{"formula": "C28H26Ge2", "sg": "P-1", "xc": "rVV10", "Hill shear modulus [GPa]": 3.96, "Young's modulus E in the Hill approximation [GPa]": 10.13, "Hill-averaged Poisson ratio": 0.279}
{"formula": "La12Ni6P", "sg": "Im-3, cubic", "xc": "DFT (r2SCAN)", "average volume per atom [Å^3/atom]": 27.3}
{"formula": "SmBr3", "sg": "Cmcm", "case": "(021) surface, ending in Br over Sm, from the bulk band edges", "xc": "r2SCAN+rVV10", "remark": "4f levels left out", "E_vac − E_CBM [eV]": 4.22}
{"formula": "BaSrBiSbO6", "sg": "R3, rhombohedral", "case": "holes", "xc": "HSE06 + spin-orbit coupling", "Seebeck coefficient at 600 K and a carrier concentration of 1e+18 cm⁻³ [uV/K]": 711, "Seebeck coefficient at 600 K and a carrier concentration of 1e+19 cm⁻³ [uV/K]": 513, "Seebeck coefficient at 600 K and a carrier concentration of 1e+20 cm⁻³ [uV/K]": 315, "Seebeck coefficient at 600 K and a carrier concentration of 1e+21 cm⁻³ [uV/K]": 123}
{"formula": "Ho(TeO3)Cl", "sg": "Pnma", "case": "at 600 K", "xc": "DFT (r2SCAN)", "median MFP of heat-carrying phonons [nm]": 5.1, "κ-weighted median phonon speed [km/s]": 2.0, "κ-weighted median phonon relaxation time [ps]": 2.2}
{"formula": "ordered Cd0.25Hg0.125Zn0.625S", "sg": "P1, triclinic", "case": "neutral missing Zn atom (V(Zn)) (site 4 of 5), 32-atom supercell, elemental reference states", "xc": "rVV10", "remark": "doubtful: it includes the strain energy of another functional's geometry", "formation energy E_f [eV]": 3.78}
{"formula": "Nb2Ga5", "sg": "P4/mbm, tetragonal", "xc": "DFT (r2SCAN)", "absorptive part of the interband relative permittivity at 3 eV": 17, "absorptive part of the interband relative permittivity at 5 eV": 13}
{"formula": "LaAgOS", "sg": "P4/nmm", "xc": "DFT (r2SCAN)", "average ħω_LO [meV]": 37}
{"formula": "hexagonal cadmium telluride", "case": "-1% [0001] uniaxial strain", "xc": "optB88-vdW", "calculated energy gap [eV]": 0.51, "observed": "CdTe (P63mc): band gap = 1.47 eV (film, UV-Vis absorption)"}
{"formula": "melt-quenched amorphous Si0.73P0.16B0.11O2.025", "xc": "r2SCAN+rVV10", "remark": "a learned potential made the glass", "mean Z*_B [e]": 2.30, "mean Z*_O [e]": -1.56, "mean Z*_P [e]": 3.35, "mean Z*_Si [e]": 3.25}
{"formula": "LiFeF5", "sg": "C2/c, monoclinic", "xc": "r2SCAN+U", "distance to the convex hull [meV atom⁻¹]": 13, "crystal density [g/cc]": 3.23}
{"formula": "Ti4CuZn3", "sg": "P4/mmm, tetragonal", "xc": "DFT (r2SCAN)", "ρ × λ (worst axis) [×10⁻¹⁶ Ω m²]": 21.4}
{"formula": "Y4Rh9Si5", "sg": "R-3m", "xc": "DFT (r2SCAN)", "hyperbolic spectral bandwidth Δ(ħω) [eV]": 0.00, "average imaginary part of the interband relative permittivity (800–2500 nm)": 45}
{"formula": "Ti2Ni4Ga3", "sg": "C2/m, monoclinic", "xc": "DFT (r2SCAN)", "average partial charge on titanium by Bader partitioning [e]": 1.40, "average partial charge on nickel by Bader partitioning [e]": -0.66, "average partial charge on gallium by Bader partitioning [e]": -0.06}
{"formula": "sodium diuranate", "sg": "C2/m, monoclinic", "xc": "DFT (r2SCAN)", "crystal density [g/cc]": 6.57, "energy above the convex hull of competing phases [meV atom⁻¹]": -43, "cohesive energy [eV atom⁻¹]": 6.02, "observed": "Na2U2O7 (clarkeite, R-3m): density = 6.39 g/cm³"}
{"formula": "Ag5CdBeAl5Te12", "sg": "C2, monoclinic", "xc": "HSEsol", "heat of formation [eV atom⁻¹]": -0.45}
{"formula": "Zr2RuPdBi2", "sg": "I-42d", "xc": "DFT (r2SCAN)", "remark": "signs depend on the cell's orientation", "piezoelectric stress constant (e14) [C/m2]": 0.62, "piezoelectric stress constant (e36) [C/m2]": 0.83}
{"formula": "Sr3Cu2Ga4", "sg": "C2/m, monoclinic", "xc": "DFT (r2SCAN)", "net magnetic moment μ [Bohr magnetons per atom]": 0.00}
{"formula": "KNaV4O9·2H2O", "sg": "C2/c, monoclinic", "xc": "r2SCAN+U", "Pugh ratio (K/G)": 2.07, "longitudinal speed of sound [km/s]": 5.39, "transverse elastic wave velocity v_t [km/s]": 2.92, "average sound speed v_avg [km/s]": 3.26, "Debye temperature θ_D [K]": 416, "lower limit of lattice thermal conductivity [W m-1 K-1]": 1.1}
{"formula": "TeSeO4", "sg": "Cc, monoclinic", "case": "(150)-oriented surface, Se-terminated, with O beneath, from the bulk band edges", "xc": "hybrid DFT (HSE06)", "E_vac − E_CBM [eV]": 3.22}
{"formula": "Na2Mn(PO4)F", "sg": "P21/c, monoclinic", "xc": "r2SCAN+U", "valence-band separation E_v1 − E_v2 within the VBM spin channel [eV]": 0.00}
{"formula": "C13H13F3N2O2", "sg": "P-1, triclinic", "xc": "r2SCAN+rVV10", "average volume per atom [Å^3/atom]": 9.2}
{"formula": "alpha-pentatantalum trisilicide", "sg": "I4/mcm, tetragonal", "xc": "rev-vdW-DF2", "electronic density of states near the Fermi level (within about 0.4 eV) [states/eV per atom]": 0.378}
{"formula": "BaGa2Bi2", "sg": "I4/mmm, tetragonal", "xc": "r2SCAN+rVV10", "ħω_p (intraband, unscreened) [eV]": 5.43, "lowest of the three principal unscreened plasma energies [eV]": 1.08, "lowest plasmon frequency [eV]": 11.02, "α_s (opaque sample) [%]": 40, "daylight transmission at 10 nm thickness [%]": 21, "hyperbolic spectral bandwidth Δ(ħω) [eV]": 0.56}
{"formula": "Cs3La2PuTe6", "sg": "C2/m, monoclinic", "xc": "r2SCAN+rVV10", "m_h* (6° from a) [m0]": 2.9, "effective hole mass parallel to b [m0]": 9.0, "m_h* (6° from c*) [m0]": 34}
{"formula": "FePdP6", "sg": "C2/m, monoclinic", "xc": "DFT (r2SCAN)", "CIELAB lightness": 75, "CIELAB red-green coordinate a*": 0.00, "b*": -1, "C*": 1}
{"formula": "YMgPd2In4", "sg": "Amm2, orthorhombic", "xc": "DFT (r2SCAN)", "n(Y 4d) per atom summed over filled states": 2.0, "mean energy of the filled yttrium 4d states measured from the Fermi level [eV]": -2.43, "n(Pd 4d) per atom summed over filled states": 9.3, "mean energy of the filled palladium 4d states measured from the Fermi level [eV]": -3.47, "n(In 5s) per atom summed over filled states": 1.1, "mean energy of the filled indium 5s states measured from the Fermi level [eV]": -5.99}
{"formula": "cubic La2Hf2O7 (110) covered by cubic HoTl (110)", "xc": "r2SCAN+rVV10", "minimum interfacial distance [angstrom]": 2.18, "interfacial dipole energy [eV]": 1.35}
{"formula": "Mg2Pt3Zn4", "sg": "C2/m, monoclinic", "xc": "DFT (r2SCAN)", "hyperbolic spectral bandwidth Δ(ħω) [eV]": 0.00, "average imaginary part of the interband relative permittivity (800–2500 nm)": 28}
{"formula": "Ti4C2S", "sg": "Cmcm, orthorhombic", "xc": "DFT (r2SCAN)", "hyperbolic spectral bandwidth Δ(ħω) [eV]": 0.00, "average imaginary part of the interband relative permittivity (800–2500 nm)": 40}
{"formula": "Rb2CdMnF6", "sg": "Fm-3m, cubic", "xc": "r2SCAN+U", "electron effective mass [m0]": 0.51}
{"formula": "Zr6CrN7", "sg": "R-3m, rhombohedral", "xc": "r2SCAN+rVV10", "electronic density of states near the Fermi level (within about 0.4 eV) [states/eV per atom]": 0.294, "spin polarisation in the vicinity of the Fermi level [%]": -5.40, "maximum local spin moment [μ_B]": 2.399}